KF (Fm-3m): theory against experiment

TO phonon: calculated: SCAN 199 cm⁻¹; r²SCAN-L 192 cm⁻¹; DFT (r2SCAN) 193 cm⁻¹; HSE06+D3 202 cm⁻¹; r²SCAN+D4 197 cm⁻¹; optB86b-vdW 192 cm⁻¹; DFT (LDA) 210 cm⁻¹; DFT (PBEsol) 179 cm⁻¹; rev-vdW-DF2 189 cm⁻¹; hybrid DFT (HSE06) 175 cm⁻¹; LAK 216 cm⁻¹; PBE0 175 cm⁻¹; vdW-DF3-opt2 194 cm⁻¹; DFT (PBE) 165 cm⁻¹ | measured: 190 cm⁻¹ (cubic); 191.1 cm⁻¹
Longitudinal speed of sound: calculated: optB88-vdW 4.84 km/s; DFT (r2SCAN) 4.82 km/s; SCAN 4.85 km/s; rVV10 4.91 km/s; r²SCAN+D3 4.89 km/s; rev-vdW-DF2 4.76 km/s; DFT (PBEsol) 4.752 km/s; DFT (LDA) 5.097 km/s; vdW-DF-cx 4.58 km/s; AM05 4.54 km/s; SevenNet-0 (machine-learned potential) 4.214 km/s; RPBE 4.33 km/s; DFT (PBE) 4.631 km/s; PBE+D3 4.72 km/s | measured: 4.63 km/s (rock salt, 300 K, Hill average of single-crystal constants, ultrasonic pulse); 4.641 km/s (298 K); 4.64 km/s (at 298 K); 4.651 km/s (rock salt, 298 K, Hill average of single-crystal constants, ultrasonic pulse)
Debye temperature: calculated: DFT (PBEsol) 332.9 K; SCAN 323 K; DFT (LDA) 354 K; DFT (r2SCAN) 325 K; HSEsol 337 K; MS2 328 K; MACE-MPA-0+D3(BJ) (machine-learned potential) 334.5 K; PET-OMAD-S (machine-learned potential) 328.6 K; DFT (PBE) 321.3 K; hybrid DFT (HSE06) 330 K; revPBE 300 K; PBE0 329 K; RPBE 298 K; r²SCAN+D4 326 K | measured: 332.8 K (NaCl structure, from elastic constants, near 0 K); 335.9 K (from elastic constants, ultrasonic elastic constants at low temperature)
C44: calculated: MACE-MPA-0+D3(BJ) (machine-learned potential) 13.48 GPa; HSE06+D3 12.8 GPa; r²SCAN+D4 12.2 GPa; BLYP 14.2 GPa; PBE0 14 GPa; rVV10 12.6 GPa; DFT (PBEsol) 13.52 GPa; DFT (LDA) 13.41 GPa; r²SCANh 12.5 GPa; PET-OMAD-S (machine-learned potential) 13.88 GPa; r²SCAN0 12.8 GPa; HSEsol 14 GPa; DFT (PBE) 13.48 GPa; DFT (r2SCAN) 12.3 GPa | measured: 12.5 GPa (cubic, single crystal, 298 K); 12.8 GPa (rock salt, single crystal)
Lattice thermal conductivity at 300 K: calculated: DFT (r2SCAN) 6.3 W/(m K) | measured: 7.1 W/(m K) (thermal conductivity, 273 K, sample pressed at 8000 atm)
Volume: calculated: PET-OMAD-S (machine-learned potential) 18.71 Å³/atom; B3LYP 19.63 Å³/atom; r²SCAN+U+rVV10 18.4 Å³/atom; PBE0 19.3 Å³/atom; CHGNet 0.3.0 (machine-learned potential) 20.49 Å³/atom; PBE+D4 19.55 Å³/atom; rSCAN 18.53 Å³/atom; r²SCAN, at 300 K with vibrations 19.4 Å³/atom; hybrid DFT (HSE06) 19.34 Å³/atom; DFT (PBE) 19.89 Å³/atom; AM05 19.39 Å³/atom; DFT (LDA) 17.16 Å³/atom; DFT (r2SCAN) 18.79 Å³/atom; DFT (PBEsol) 18.65 Å³/atom | measured: 19.11 Å³/atom (diffraction)
Cohesive energy: calculated: diffusion Monte Carlo, on the r²SCAN structure 3.81 eV/atom; diffusion Monte Carlo on cohesion (with LDA's fixed nodes) 3.8 eV/atom; r²SCAN+rVV10 3.87 eV/atom; DFT (PBE) 3.73 eV/atom; AFQMC 3.83 eV/atom; DFT (r2SCAN) 3.79 eV/atom; AFQMC, on the r²SCAN structure 3.84 eV/atom | measured: 3.77 eV per atom; 735 kJ/mol, or 3.81 eV per atom (atomization energy of the solid); 175.8 kcal/mol, or 3.812 eV per atom
Heat capacity at 300 K: calculated: PET-OMAD-S (machine-learned potential) 50.18 J/(K mol KF); DFT (PBEsol) 49.4 J/(K mol KF); DFT (LDA) 48.28 J/(K mol KF); DFT (PBE) 50 J/(K mol KF); r²SCAN, quasi-harmonic to first order, at constant pressure, with the electrons' part, if any 49.2 J/(K mol KF) | measured: 49.04 J/(mol K) (heat capacity, 298 K); 48.98 J/(mol K) (heat capacity, 298.15 K); 50 J/(mol K) (heat capacity, 298 K); 49 J/(mol K) (heat capacity, 300 K)